- Dy2ReOsB4 [Pmn21]: PBE modulus of rigidity 129 GPa, Young's modulus 320 GPa
- TlPt$_{2}$S$_{3}$ [R$\bar{3}$m]: r2SCAN+rVV10 calculated energy gap 1.24 eV
- rubidium hexatitanate [C2/m]: HSE06 static dielectric constant 15.4
- Mn6Fe3InGa2 [Imm2]: r2SCAN atomic volume 14.1 Å3/atom
- Cs$_{3}$CuF$_{5}$ [C2/c]: r2SCAN calculated density 4.35 g/cm³, decomposition energy (negative if stable) 122 meV per atom, cohesion energy 3.64 eV per atom
- K2PdC2 [P-3m1]: LDA calculated energy gap 1.38 eV [lab value: optical gap = 2.55 eV (at the absorption edge's inflection point, at an unstated temperature, by diffuse reflectance, on a powder)]
- LiAgPo [F$\bar{4}$3m]: r2SCAN+rVV10 calculated density 6.99 g/cm³, decomposition energy (negative if stable) 69 meV per atom, cohesion energy 2.84 eV per atom
- chromium antimonate [I4$_{1}$md]: r2SCAN largest site-resolved magnetic moment 2.38 Bohr magnetons, J$_{s}$ 0.00 T, energy change from FM to the most stable non-FM ordering -14 meV per magnetic atom
- MgAgCu [Imma], +2% uniaxial strain along [010], other dimensions held: PBEsol calculated energy gap 0.00 eV
- AgCu (11$\bar{2}$0) surface [P3m1], 6.9 Å slab: EAM (force field) surface energy σ 1.09 J/m²
- indium(III) antimonide: r2SCANh calculated energy gap 0.58 eV [lab value: band gap = 0.17 eV (zincblende, 300 K)]
- Cu$_{2}$ReBr$_{6}$ [R$\bar{3}$]: rev-vdW-DF2 highest spin magnetic moment among all atomic sites 2.159 Bohr magnetons
- half-Heusler MgPdSb: PBEsol B$_{0}$ 91 GPa
- FeTi$_{2}$MoO$_{7}$ [P$\bar{1}$]: r2SCAN+U (remark: the magnetic order is undecided) largest site-resolved magnetic moment 3.40 Bohr magnetons, J$_{s}$ 0.19 T, energy change from FM to the most stable non-FM ordering -41 meV per magnetic atom
- Hf2TaC3 [P-3m1]: PBEsol (remark: without LO-TO splitting) highest Γ-point phonon frequency 660 cm⁻¹
- PrRuSn [Pnma]: r2SCAN (remark: 4f levels left out) calculated energy gap 0.00 eV
- MnV3O4 [I4/mmm], double counting: following, kelvin: 600: PBEsol+DMFT at 600 K minimum of the magnetic-ion character at the VBM and at the CBM (DMFT, 0 if gapless or if the gap is set by a wide band) 81 %
- yttrium monochloride [R$\bar{3}$m], 2D form, layer number N = 1: LDA (VWN)+SOC calculated energy gap 0.00 eV
- HfGeTe$_{4}$ [Cmc2$_{1}$]: HSE06 calculated energy gap 0.71 eV [lab value: optical gap = 0.6 eV (assuming an indirect gap, at room temperature, from a Tauc plot of absorption)]
- calcium carbonate [R32]: HSE06 atomic volume 12.6 Å3/atom [lab value: CaCO3 (R-3c): volume = 12.27 Å³/atom (diffraction)]
- CaMg$_{5}$Sb$_{4}$ [I$\bar{4}$m2]: r2SCAN+rVV10 ΔE$_{f}$ -0.56 eV per atom
- tolovkite (IrSbS) [P2$_{1}$3]: r2SCAN+rVV10, averaged at 300 K average effective mass of holes 0.54 mₑ
- KLiTe [P4/nmm], -1% uniaxial strain along [001]: PBEsol lowest optical phonon frequency at Γ (imaginary shown as negative) 68.96 cm⁻¹, κ$_{l}$,avg (300 K) 2.391 W m⁻¹ K⁻¹, κ$_{lat}$ ⊥ c at 300 K 2.873 W m⁻¹ K⁻¹, κ$_{ph}$ ∥ c at 300 K 1.427 W m⁻¹ K⁻¹, Tr(κ$_{L}$)/3 at 300 K with zero isotopic mass variance 2.490 W m⁻¹ K⁻¹
- BaSrOSe [P4/mmm], at 6 GPa: PBE lattice parameter along the a axis 4.053 Å, lattice parameter c 6.061 Å, calculated density 5.336 g/cm³, average distance from each atom to its closest neighbor 2.866 Å, shortest O nearest-neighbour distance 2.866 Å, largest O–ligand distance in the first coordination shell 3.030 Å
- cadmium metaarsenate [P$\bar{3}$1m], uniaxially strained by +1.5% along [0001]: PBEsol (remark: without LO-TO splitting) highest Γ-point phonon frequency 717 cm⁻¹
- BaMgSi [P4/nmm]: PBE calculated density 3.70 g/cm³, decomposition energy (negative if stable) -87 meV per atom, cohesion energy 3.05 eV per atom, Fermi-level density of states 0.104 per eV per atom [lab value: density = 3.76 g/cm³ (anti-PbFCl type, from cell volume, X-ray)]
- CdInAlTe$_{4}$ [I$\bar{4}$]: DD-r2SCANH with spin-orbit coupling calculated energy gap 2.20 eV
- Li$_{11}$BiO$_{8}$ [C2/c]: r2SCAN magnetic moment per atom 0.00 μB/atom
- wurtzite ZnS [P63mc]: HSE06@PBE calculated energy gap 3.47 eV [lab value: band gap = 3.91 eV (2H, 2 K, gap at Gamma)]
- Ge$_{2}$BiSbTe$_{5}$ (010) surface [Cm], 6.1 Å slab: PBE (remark: doubtful: it includes the strain energy of another functional's geometry) surface energy σ 0.13 J/m²
- GdHTe [P6$_{3}$/mmc]: r2SCAN calculated density 7.81 g/cm³, decomposition energy (negative if stable) 36 meV per atom, cohesion energy 4.17 eV per atom
- PbAs$_{2}$O$_{6}$ [P$\bar{3}$1m]: PET-OMAD-S (machine-learned potential) atomic volume 13.0 Å3/atom